DFT results

Compound; Space group; Theory; Bulk elastic modulus [GPa]; experiment
CaMn3Ga4O12; Im-3, no. 204; r²SCAN+U; 206; -
ordered Mg0.75Cd0.25S; P-43m, no. 215; PBEsol0; 63; -
CaLa2Se4; I-42d, no. 122; r²SCAN+rVV10; 62; -
Bi3InO6; R-3; r2SCAN; 69; -
Mg2In3; R-3m, no. 166; PBEsol; 45; -
V2Fe3Ni3; Pmmm, no. 47; PET-OMat-S (machine-learned potential); 148; -
Cu7Ag; Pmmm, no. 47; r2SCAN; 151; -
TbRuSi; Pnma, no. 62; r2SCAN; 138; -
WNbS4; P-6m2, no. 187; rev-vdW-DF2; 57; -
Zn2VN3; Cmc2_1, no. 36; r2SCAN; 171; -
lead-tin yellow type I; Pbam, no. 55; r²SCAN+rVV10; 51; bulk modulus = 36 GPa (orthorhombic ambient phase, high-pressure powder X-ray diffraction)
YNiPdGe2; I-4m2, no. 119; r2SCAN; 125; -
TlYbBr3; Pm-3m, no. 221; MACE-MPA-0 (machine-learned potential); 21; -
Ca2MgPt2Al3; Cm; r2SCAN; 62; -
Nd2Co3Al9; Cmcm, no. 63; r2SCAN; 114; -
VRh4Zn2Ge; P4/mmm, no. 123; r2SCAN; 212; -